The element yttrium has an electron affinity of 30 kJ/mol. Zirconium has an electron affinity of 42 kJ/mol. The measured electron affinity of niobium is 89 kJ/mol. The electron affinity of molybdenum is 72 kJ/mol. Ruthenium has an electron affinity of 101 kJ/mol. The electron affinity of the rhodium atom is 110 kJ/mol.